{"formula": "O₆ScSr₂W", "sg": "P2₁/c", "xc": "r2SCAN+U", "EFG tensor eigenvalue Vzz for Sr [×10²¹ V/m²]": -3.97, "Sr-site field-gradient asymmetry parameter": 0.72, "absolute value of the nuclear quadrupole coupling constant of strontium [MHz]": 29.3, "highest pure quadrupole resonance frequency of strontium [MHz]": 4.67, "EFG tensor eigenvalue Vzz for Sc [×10²¹ V/m²]": 2.75, "Sc-site field-gradient asymmetry parameter": 0.41}
{"formula": "Cl₂Ti", "sg": "Fmm2", "case": "+1% biaxial strain in (010), no Poisson relaxation", "xc": "LDA", "remark": "doubtful", "me* [m0]": 1.01}
{"formula": "AlCuMn₄Se₈", "sg": "F-43m", "xc": "r²SCAN", "single-axis rms displacement u_rms (Cu, 298 K) [angstrom]": 0.116, "single-axis rms displacement u_rms (Mn, 298 K) [angstrom]": 0.103, "single-axis rms displacement u_rms (Al, 298 K) [angstrom]": 0.097, "single-axis rms displacement u_rms (Se, 298 K) [angstrom]": 0.102}
{"formula": "GeSi₂Ti₅", "sg": "Fmmm", "case": "Sn_Si defect, substitution level 1/8", "xc": "PBEsol", "substitution energy [eV]": 1.87}
{"formula": "NiAs-type VTe", "sg": "P63/mmc", "case": "(11-20) surface", "xc": "r2SCAN+rVV10", "E_surf [J/m²]": 1.22}
{"formula": "BFeO₄Pb", "sg": "Pnma", "xc": "optB86b-vdW", "average volume per atom [Å^3/atom]": 12.2, "measured": "volume 12.39 Å³/atom (293 K, diffraction)"}
{"formula": "AsInO₆Zn₂", "sg": "C2/c", "case": "p-type conduction", "xc": "HSE06 + SOC", "thermopower at 600 K for a doping level of 1e+18 cm⁻³ [uV/K]": 824, "thermopower at 600 K for a doping level of 1e+19 cm⁻³ [uV/K]": 625, "thermopower at 600 K for a doping level of 1e+20 cm⁻³ [uV/K]": 429, "thermopower at 600 K for a doping level of 1e+21 cm⁻³ [uV/K]": 243}
{"formula": "KNb₃O₁₂Se₂", "sg": "Pbcm", "xc": "r²SCAN", "electron effective mass for density of states calculations [m0]": 4.1, "effective density of states for electrons at T = 300 K [cm⁻³]": 2.1e+20, "energy offset of the second conduction band from the first [eV]": 0.00, "hole effective mass mp* [m0]": 5.3, "hole DOS effective mass [m0]": 7.6, "Nv at 300 K [cm⁻³]": 5.3e+20}
{"formula": "C₁₁H₁₄N₃O₅P", "sg": "P-1", "xc": "r2SCAN+rVV10", "energy above the hull (EAH) [meV atom⁻¹]": 332, "cohesion energy [eV per atom]": 4.73, "calculated density [g/cc]": 1.55}
{"formula": "GaSnV₂", "sg": "P-1", "xc": "r²SCAN", "magnetic moment per atom [μB/atom]": 0.00}
{"formula": "PdSc₂Zn", "sg": "Fm-3m", "xc": "r²SCAN", "reflectivity for light of wavelength 450 nm [%]": 31, "reflectivity for light of wavelength 550 nm [%]": 28, "reflectivity for light of wavelength 633 nm [%]": 48, "reflectivity for light of wavelength 650 nm [%]": 51}
{"formula": "AuNi₄Ti", "sg": "F-43m", "case": "external pressure of 5 GPa", "xc": "SCAN", "density of states within about 0.2 eV of the Fermi energy [states/eV per atom]": 0.598}